DFT results

HfCaF₆ in Fm-3m, #225 by PBEsol -> frequency of the lowest Γ-point optical mode (negative values denote imaginary frequencies) 23.29 cm^-1
SrPbO3 in Pm-3m by HSE06 (remark: without LO-TO splitting) -> highest-frequency Γ mode without LO–TO splitting 638 cm^-1
Ga₂PdY₂ in C2/m, #12 by r2SCAN -> stiffness coefficient c44 48.5 GPa, stiffness coefficient c55 46.7 GPa, stiffness coefficient c66 43.0 GPa, stiffness coefficient c15 -7.8 GPa, stiffness coefficient c25 12.1 GPa, stiffness coefficient c35 1.5 GPa
Mn₆PdFe₂ in C2/m, #12 by PBEsol (remark: not the ground state; doubtful) -> theoretical density 9.207 g/cm3, average nearest-neighbor distance 2.409 Å, lattice parameter a 7.913 Å, length of lattice vector b 3.492 Å, c-axis lattice parameter 7.567 Å, β (conventional cell) 109.1 °
Sn₂Au₄MgBa in R-3m, #166 by r2SCAN -> ħω_p (intraband, unscreened) 4.27 eV, minimum unscreened ħω_p over polarizations 2.49 eV, lowest plasmon energy 10.94 eV, −ε1/ε2 at 633 nm 0.43, solar energy absorption of an opaque layer 33 %, T_vis of a 10 nm film 26 %
AlZnAgF₆ in P-31c, #163, H interstitial defect by HSE06 -> (+1/-1) transition level above the valence band 3.17 eV, (+1/-1) transition level below the conduction band 1.48 eV
SbFeO₃ in Pm, #6 by PBEsol (remark: not the ground state) -> magnetic moment per atom 1.0 μB/atom
a-Co–Nb (87 at.% Co and 13 at.% Nb) by r2SCAN (remark: a learned potential made the glass; some cells are partly ordered; this method failed its lab check) -> vibrational thermal conductivity at room temperature 0.93 W/m-K
SnTaSe₂ in P6₃/mmc, #194 by r2SCAN -> lattice parameter a 3.433 Å, c-axis lattice parameter 18.47 Å; vs observed: a = 3.42, c = 18.38 Å (powder X-ray diffraction)
Sr3P6O6N8 in P-3, at 600 K by r2SCAN -> ω at 50% κph accumulation (100 nm grains) 112 cm^-1, ω at 90% κph accumulation (100 nm grains) 700 cm^-1
KCeAgS3 in Cmcm by r2SCAN+rVV10 -> pressure coefficient of the band gap dE_g/dP 33.7 meV/GPa, calculated band gap volume deformation potential -1.08 eV, calculated change in the smallest direct energy gap per unit volumetric strain -1.12 eV, K 32.0 GPa
RaSrSTe in R3m by PBEsol -> stiffness matrix element C13 28.66 GPa, stiffness matrix element C33 61.60 GPa, stiffness matrix element C44 30.90 GPa, VRH Poisson's ratio 0.263, longitudinal sound speed in the polycrystalline material 3.479 km s⁻¹, polycrystalline transverse sound velocity 1.972 km s⁻¹
KInF4 in Pnma by r2SCAN -> stiffness coefficient c44 14.1 GPa, stiffness coefficient c55 10.2 GPa, stiffness coefficient c66 17.2 GPa
GaAlMgSe₄ in P222, #16, m/n superlattice, m = 3, n = 3 by SCAN (remark: doubtful) -> reciprocal of the direction-averaged inverse hole effective mass 1.158 m0
P-4m2 AlInAs₂(112) [zincblende (110)] on a P-4m2 InGaP₂(100) [zincblende (110)] substrate, fit 3 by r2SCAN+rVV10 with HSE06 band edges (remark: not checked against measurements) -> valence band offset Ev(AlInAs₂) − Ev(InGaP₂) 0.27 eV, conduction band offset Ec(AlInAs₂) − Ec(InGaP₂) -0.11 eV
I4/mcm Hf₂Ge(112) grown on P6₃mc BeO(0001)A by r2SCAN+rVV10 -> shortest interfacial contact distance 2.16 Å, interfacial dipole energy 0.69 eV